Lutetium's ionization energy is 5.43 eV. Hafnium has an ionization energy of 6.83 eV. For tantalum, the ionization energy is 7.55 eV. The element tungsten has an ionization energy of 7.86 eV.